With r2SCAN, we obtain for N on the C site (site 1 of 4) in ordered Sn$_{0.125}$Si$_{0.875}$C (C2) (1 out of 24) an energy of substitution of -0.09 eV.
Calculations on Gd1 Na1 Se2 (R$\bar{3}$m) with r2SCAN+rVV10 yield a magnetic moment per atom of 0.00 μ_B/atom.
Calculations on a (001)-oriented surface of C$_6$H$_6$CuN$_5$ (Pmmn) (N-terminated, with 2 C, 2 N (out of N$_2$H$_2$), 2 H (out of N$_2$H$_2$), Cu, C$_2$H$_4$ and 2 N beneath) with r2SCAN+rVV10 yield a calculated surface band gap of 2.84 eV.
With r2SCAN+rVV10 shifted to the HSE06 gap, we obtain for Ag1 O4 Te1 (P2/m) a static index of refraction (electronic only) of 2.40, an ε$_∞$ of 5.74, a Δn (long-wavelength limit) of 0.680, a birefringence at a wavelength of 589 nm of 0.816 and a photon energy at which the direct absorption coefficient reaches 1 μm⁻¹ of 1.92 eV.
Calculations on PbTiOF4 (Pbcm) with r2SCAN+rVV10 yield an E$_{hull}$ of 0.0 meV/atom, a cohesion energy of 5.27 eV atom⁻¹, a density of 6.31 g cm⁻³ and a formation energy with SOC of -3.155 eV atom⁻¹.
Calculations on Li5AtCl4 (P3m1) with r2SCAN yield an At 6p electron count per atom (filled states) of 5.7, a barycentre of the filled part of the At 6p band referenced to the valence band edge E$_v$ of -2.04 eV, a Cl 3p electron count per atom (filled states) of 5.8 and a barycentre of the filled part of the Cl 3p band referenced to the valence band edge E$_v$ of -4.23 eV.
Calculations on Fe1 Pd6 Zn2 (P4$_2$/mnm) with r2SCAN yield a magnetic moment at the Fe site of 3.48 μ_B.
Calculations on a vacancy on the O sublattice in O4 Ti1 Zn2 (P4$_3$22) (on the 8d position, fractional coordinates 0.02, 0.26, 0.25) with r2SCAN with HSE06 band edges (remark: further charges may be stable) yield a ZPL energy for hole capture by the 0 charge state of 2.47 eV, a lattice reorganization energy λ (h⁺ capture, initial q = 0) of 1.35 eV, an average phonon energy for hole capture in charge state 0 of 37 meV, a lower limit on the Huang–Rhys factor for hole capture by a center of charge 0 of 36.7, a classical nonradiative hole-trapping barrier (defect charge 0 before capture) of 0.23 eV and a free-to-bound emission peak (radiative hole capture, initial q = 0) of 1.12 eV.
With optB86b-vdW, we obtain for face-centered cubic Ir ((111) biaxial strain, ε = +1.6%) a V/N of 14.7 A^3/atom. Experiment gives unstrained Ir (Fm-3m) a volume of 14.15 Å³/atom (diffraction).
Calculations on Cd1 I1 Sb1 (P2$_1$/m) with r2SCAN+rVV10 yield a distance between the nearest cadmium and antimony atoms of 2.77 Å and a distance between the nearest cadmium and iodine atoms of 2.83 Å.
With r2SCAN+rVV10, we obtain for Pbam PbZrO3(100) on P4mm PbTiO3(100) an interface separation energy of 1.12 J m-2, a shortest interatomic distance across the interface of 1.94 Å and a potential step due to the interface dipole of -0.941 eV.
With r2SCAN shifted to the HSE06 gap, we obtain for F2 Li1 O2 V1 (P2$_1$/m) a photon energy at which the direct absorption coefficient reaches 1 μm⁻¹ of 3.99 eV, a calculated absorption onset energy minus bandgap of 0.47 eV, a photon energy at which the direct absorption coefficient reaches 10 μm⁻¹ of 3.99 eV, a linear absorption coefficient (direct transitions, 589 nm) of 0.00 per μm and a theoretical maximum power conversion efficiency of a 0.5 μm thick solar cell from direct absorption of 0.0 %.